1. SnMoS<sub>2</sub>Se<sub>2</sub> in Pm: PBEsol+DMFT γ 2.454 mJ/(mol K²)
2. NbAs in I4<sub>1</sub>md, +2.4% isotropic strain within the (100) plane: PBEsol+DMFT (remark: doubtful: the k-mesh, or the interpolation on it, may be too coarse) γ 0.604 mJ/(mol K²); vs experimental value: NbAs (I41md): Sommerfeld coefficient = 0.09 mJ/(mol K²) (below 7 K, by thermal relaxation calorimetry, on three single crystals together)
3. ScNiGe in P6<sub>3</sub>mc: PBEsol+DMFT γ 8.505 mJ/(mol K²)
4. Ti<sub>3</sub>TaCd<sub>2</sub>C<sub>2</sub> in P3m1, constrained to the Ti<sub>3</sub>TaIn<sub>2</sub>C<sub>2</sub> lattice: PBEsol+DMFT γ 15.136 mJ/(mol K²)
5. Ti<sub>3</sub>GeO in Cmcm: PBEsol+DMFT γ 7.815 mJ/(mol K²)
6. RhAl<sub>3</sub> in P4/nmm: PBEsol+DMFT γ 4.192 mJ/(mol K²)
7. VPd3 in Fmmm: PBEsol+DMFT γ 16.036 mJ/(mol K²)
8. RuNi<sub>5</sub> in Pmmn, (010) facet, thickness t = 11.2 Å: PBEsol+DMFT γ 52.032 mJ/(mol K²)
9. Hf2NiSn3 in R-3m: PBEsol+DMFT γ 7.164 mJ/(mol K²)
10. PdCuSbO in P4/nmm, on the lattice of PdCuAsO: PBEsol+DMFT γ 5.860 mJ/(mol K²)
11. CuSiS3 in Pmma: PBEsol+DMFT γ 4.270 mJ/(mol K²)
12. PdPt<sub>2</sub>Sb<sub>2</sub> in R-3m: PBEsol+DMFT γ 4.350 mJ/(mol K²)
13. CuPtPd<sub>4</sub>Au<sub>2</sub> in I4/mmm: PBEsol+DMFT γ 17.760 mJ/(mol K²)
14. CoPt<sub>2</sub> in Cmcm: PBEsol+DMFT γ 43.65 mJ/(mol K²)
15. Ti<sub>5</sub>Mo<sub>6</sub>Cu in Immm: PBEsol+DMFT γ 42.37 mJ/(mol K²)
16. CrFeIr6 in Pmma, 2 + 2 superlattice: PBEsol+DMFT (remark: not the ground state) γ 35.320 mJ/(mol K²)
17. Sr<sub>2</sub>Ni<sub>2</sub>Ru<sub>2</sub>Si<sub>3</sub>Ge in C2, +1.5% isotropic strain within the (001) plane: PBEsol+DMFT γ 10.56 mJ/(mol K²)
18. W<sub>4</sub>Ru in I4/mmm: PBEsol+DMFT γ 17.575 mJ/(mol K²)
19. Co<sub>3</sub>Zn in P-6m2: PBEsol+DMFT γ 52.04 mJ/(mol K²)
20. NbTe<sub>2</sub> in R3m: PBEsol+DMFT γ 8.931 mJ/(mol K²); vs experimental value: NbTe2 (C2/m): Sommerfeld coefficient = 3 mJ/(mol K²)
21. NiSbSn in R-3m, -1.5% biaxial strain in the (0001) plane, other dimensions held: PBEsol+DMFT γ 4.008 mJ/(mol K²)
22. HfNbO₄ in P4̄2₁m: PBEsol+DMFT γ 33.618 mJ/(mol K²)
23. YPd2Al in P63/mmc: PBEsol+DMFT γ 4.888 mJ/(mol K²)
24. FeCo5 in P-62m, (10-10) surface, 7.4 Å film: PBEsol+DMFT γ 151.92 mJ/(mol K²)
25. Co<sub>3</sub>NiCu<sub>2</sub> in P4mm, -0.5% isotropic strain within the (001) plane: PBEsol+DMFT γ 64.32 mJ/(mol K²)
26. Sr3RuO6 in C2/m: PBEsol+DMFT γ 63.92 mJ/(mol K²)
27. antiperovskite Co<sub>3</sub>InN, constrained to the Co<sub>3</sub>PdN lattice: PBEsol+DMFT γ 32.460 mJ/(mol K²)
28. Ni<sub>2</sub>GaS<sub>3</sub> in Cc: PBEsol+DMFT γ 21.642 mJ/(mol K²)
29. SrRuFeGe₂ in F222: PBEsol+DMFT γ 55.75 mJ/(mol K²)
30. RuZrWN<sub>2</sub> in R3m: PBEsol+DMFT γ 7.085 mJ/(mol K²)
31. MoSbBi in I4/mmm, +0.5% isotropic strain within the (001) plane: PBEsol+DMFT γ 3.696 mJ/(mol K²)
32. Mn<sub>6</sub>N in P-31m, -1.6% isotropic strain within the (0001) plane: PBEsol+DMFT γ 27.489 mJ/(mol K²)